NaVSi2O6 (C2/c) by r²SCAN+rVV10 -> mean atomic volume 11 Å^3/atom; vs measured: volume 10.70 Å³/atom (diffraction)
aluminum arsenide (AlAs), beryllium-vacancy pair (Be$_{Al}$–v$_{Al}$) by HSE06 (remark: the host may rearrange around Be_Al–v_Al(0); Be_Al–v_Al can rearrange into a lower defect) -> metastable (0/−) charge transition level above the VBM 1.10 eV, metastable (0/−) charge transition level below the CBM 0.99 eV
perovskite KCoF3 (Pm-3m) by PBE+D3 -> spin moment of cobalt 2.48 Bohr magnetons; vs measured: ordered moment 3.3 μB (perovskite, for Co)
Sc$_4$AsSe$_3$ (No. 65) by r2SCAN -> Sc 3d electron count per atom (filled states) 1.9, occupied Sc 3d band center relative to the Fermi level -3.28 eV, As 4s electron count per atom (filled states) 1.5, occupied As 4s band center relative to the Fermi level -11.93 eV, As 4p electron count per atom (filled states) 4.1, occupied As 4p band center relative to the Fermi level -3.72 eV
TaIrCu (No. 44) by r2SCAN -> ε$_2$^inter(3 eV) 21, ε$_2$^inter(5 eV) 15
strontium hypophosphite (Sr(H$_2$PO$_2$)$_2$) (No. 15) by r²SCAN+rVV10 -> G-modulus 15.7 GPa, Young modulus 38.5 GPa, lateral contraction ratio ν 0.22, density 2.73 g/cm³, B 18.3 GPa, universal elastic anisotropy index 2.6
Ga4Bi (Imma) by r2SCAN -> mean atomic volume 21 Å^3/atom
calcium silicon nitride (CaSiN$_2$) (No. 122) by HSE06 -> calculated smallest direct gap 5.64 eV; vs measured: CaSiN2 (Pbca): optical gap 4.5 eV (at an unstated temperature, by diffuse reflectance)
Ga$_2$Te$_2$Se (No. 9) by r²SCAN + SOC -> thermopower of the undoped material at 600 K assuming DOS-proportional scattering -504 μV K⁻¹, thermopower of the undoped material at 900 K assuming DOS-proportional scattering -224 μV K⁻¹
PdAsS (No. 198) by r2SCAN -> formation energy per atom -0.4 eV per atom
Sc$_4$NiRh$_2$Zn (No. 166) by r2SCAN (remark: metallic, and in good metals electrons carry most of the heat) -> B/G 2.57, longitudinal sound velocity 5.41 km s⁻¹, transverse wave speed c$_T$ 2.74 km s⁻¹, Debye velocity 3.07 km s⁻¹, Debye temperature 357 K, minimum lattice thermal conductivity 0.92 W/(m·K)
Ag4Au3Ga2 (C2/m) by r2SCAN -> volume-normalized absorption cross section of a small nanosphere in water (400–700 nm) 20 μm²/μm³, volume-normalized absorption cross section of a small nanosphere in water (700–1350 nm) 2.2 μm²/μm³
LiScIn2Cl6 (Fm-3m) by r²SCAN+rVV10 -> highest nuclear quadrupole resonance frequency of chlorine 4.32 MHz
NaTbSe2 (R-3m), at 300 K by r²SCAN+rVV10 -> κ$_L$ 3.8 W/(m·K), lattice thermal conductivity κ$_{pure}$ of isotopically pure material 3.8 W/(m·K), lattice thermal conductivity at a grain size of 100 nm 3.0 W/(m·K), lattice component of thermal diffusivity 2.4 mm²/s, C$_V$ per unit volume 1.58 MJ/(m³ K), heat-capacity-weighted anharmonic phonon linewidth as a percentage of frequency 1.6
Sn3GeO8 (Pmmm), -1% biaxial strain in the (010) plane by PBEsol -> mean atomic volume 11 Å^3/atom
Nb2Se5 (Pm) by r²SCAN+rVV10 (remark: the magnetic order is undecided) -> largest atomic magnetic moment 0.57 Bohr magnetons, μ_0M_s 0.07 T, absolute value of the spin polarization at E$_F$ 41 %, energy advantage of parallel spin alignment over the best alternative arrangement 0.0 meV per magnetic atom